güggenite (MgCu₂O₃), ε_[100] = -0.5%, uniaxial
functional: PBEsol
volume: 9.9 Å³/atom
measured: unstrained MgCu2O3 (Pmmn): volume = 9.94 Å³/atom (diffraction)

NaRaP [P6₃/mmc, no. 194]
functional: r2SCAN, harmonic
lowest optical phonon at Γ (negative if imaginary) by r2SCAN: 34 cm⁻¹
highest phonon at Γ without the LO shift by r2SCAN: 241 cm⁻¹
lowest phonon among the waves that double the cell (negative if imaginary) by r2SCAN: -24 cm⁻¹
most imaginary phonon (negative, or 0 if there is none) by r2SCAN: -24 cm⁻¹
top of the phonon spectrum by r2SCAN: 286 cm⁻¹

Ca₂PdAl₆ [P3̄m1, no. 164]
functional: r2SCAN
mean interband ε2 from 800 to 2500 nm: 46

Ag8In2Ga [C2/m]
functional: r2SCAN
permittivity at 633 nm (ε1): -17
permittivity at 633 nm (ε2): 13

Ba₄YBi₂TaO₁₂ [Cm, no. 8]
functional: r2SCAN
volume: 15.8 Å³/atom

Y₃GaN [Pm3̄m, no. 221]
functional: vdW-DF2
lowest optical phonon at the zone centre (negative if imaginary): 90.90 cm⁻¹

VCrPt6 [P4/mmm], -0.75% biaxial strain in the (001) plane
functional: PBEsol+DMFT
largest lasting moment of a d shell in the paramagnet: 3.879 μB
largest instantaneous moment of a d shell: 4.041 μB

MgZr₃ [Pmmn, no. 59]
functional: r2SCAN
formation energy: 0.05 eV/atom

Mg₄Zr₃ [I4/mmm, no. 139]
functional: r2SCAN
interband ε2 (3 eV): 19
interband ε2 (5 eV): 3.6

FeNi₃Pt₁₂ [P4/mmm, no. 123]
functional: r2SCAN
volume: 14.4 Å³/atom

NiCoGaO₄ [P4₁22, no. 91], T/K = 600
functional: r2SCAN+U
lattice thermal conductivity (a): 20 W/(m K)
lattice thermal conductivity (b): 20 W/(m K)
lattice thermal conductivity (c): 20 W/(m K)

AuRhSe₄ [P2/m, no. 10]
functional: r2SCAN
bulk over shear modulus: 1.45
longitudinal sound speed: 3.56 km/s
transverse sound speed: 2.13 km/s
mean sound speed: 2.36 km/s
Debye temperature: 250 K
minimum lattice thermal conductivity: 0.55 W/(m K)

VWNi₆ [Pmm2, no. 25]
functional: r2SCAN
states at the Fermi level per eV per atom of its element (V 3d): 1.04
states at the Fermi level per eV per atom of its element (W 5d): 0.66
states at the Fermi level per eV per atom of its element (Ni 3d): 0.48

Sr2Pt2Cu [Immm]
functional: PBEsol with spin–orbit coupling
highest phonon energy: 26 meV

LaAg₂In₂ [I4/mmm, no. 139]
functional: r2SCAN
mean Bader charge (La): 1.55 e
mean Bader charge (Ag): -0.57 e
mean Bader charge (In): -0.20 e

Nb₂MoPd [P4/mmm, no. 123]
functional: r2SCAN
permittivity at 633 nm (ε1): 7.8
permittivity at 633 nm (ε2): 33